Compound  Space group  experiment  Method  Bulk modulus B0 [GPa]
SrAg5Zn2  Immm, No. 71  -  r²SCAN  68
LaTi7Ta8C16  P-1, No. 2  -  GGA-PBEsol  277
BaAuIn4  Cmcm, No. 63  -  r²SCAN  48
SmGaO3  Pnma, No. 62  -  r²SCAN  194
Fe2CoAl  Immm  -  r²SCAN  158
Rb2PbCl2F2  Pnma, No. 62  -  r²SCAN+rVV10  22
Tb2GeSi  Amm2, No. 38  -  GGA-PBEsol  93
Au6ZnGe2  C2/m, No. 12  -  r²SCAN  90
PdIrF6  P-31c, No. 163  -  r²SCAN  52
BaCa3Zn2  P4mm, No. 99  -  r²SCAN  23
Pt3Cu2  R-3m, No. 166  -  EAM (force field)  183
ScMnFe2Co2  Imm2  -  GGA-PBEsol  144
BaMg3Ga  I4mm, No. 107  -  r²SCAN  32
Fe3Al  Immm  Fe3Al (Fm-3m): bulk modulus = 147 GPa (sound velocities)  r²SCAN  158
Fe3Zn  R-3m, No. 166  -  PET-OMat-S (machine-learned potential)  141
Ba2IrTaO6  Fm-3m, No. 225  -  r²SCAN  188